First-principles data

Ag3AsO4 (C2/c, monoclinic), valence-band holes / r2SCAN with spin–orbit coupling (remark: The undoped crystal's own electrons and holes change the coefficient by 10 μV/K or more up to 10¹⁹ per cm³ at 600 K and up to 10²⁰ at 900 K, and the second set's often at heavier doping and lower temperature too. Those values, of which some even have their sign reversed, hang on the gap, and on giving electrons and holes the same relaxation time. r2SCAN usually makes a gap too narrow. HSE06 gives these bands a gap of 1.28 eV) / highest power factor normalised by the relaxation time at 300 K 10 ×10¹⁰ W/(m K² s) / highest power factor normalised by the relaxation time at 600 K 17 ×10¹⁰ W/(m K² s) / highest power factor normalised by the relaxation time at 900 K 19 ×10¹⁰ W/(m K² s)
NbYSr2O6 (Fm-3m, cubic) / r2SCAN meta-GGA / average volume per atom 14.5 A^3/atom; vs lab value: NbYSr2O6 (P21/c): volume 14.05 Å³/atom (293 K, diffraction)
rutile SnO2 (P42/mnm, tetragonal), under biaxial strain of +2% in the (100) plane / optB88-vdW / average volume per atom 12.6 A^3/atom; vs lab value: unstrained SnO2 (P42/mnm): volume 11.91 Å³/atom (diffraction)
Pt3Rb2S4 (Fmmm, orthorhombic), S(i) center, at the defect's most favorable μ limit / r2SCAN+rVV10 with HSE06 band edges (remark: further charges may be stable) / formation energy with the Fermi level at midgap 1.79 eV